First-principles data

- MgCrO3 in Pnma: r2SCAN+U Curie temperature (Tc) 224 K, mean-field critical temperature 317 K, asymptotic Curie temperature 317 K, spin wave (SW) bandwidth WSW 156 meV, Dsw 203 meV Å², exchange stiffness constant Aex 3.5 pJ/m
- CuInGa4Se8 in P-42m, (001) surface, ending in half a plane of Cu over 2 Se, from the bulk band edges: r2SCAN+rVV10 surface EA 4.58 eV
- orthorhombic Mg₂ZnO₃ in Pnma: a hybrid's calculation of manganese's light (HSE06 ΔSCF on r2SCAN+U's structure, scaled to measurement) Mn²⁺ emission energy 1.64 eV
- crystalline Ta₃HfN₄ on a ZrO₂ substrate, with 2 interfacial O atoms per nm²: r²SCAN (remark: a learned potential made the glass; this method failed its lab check) effective metal work function 4.609 eV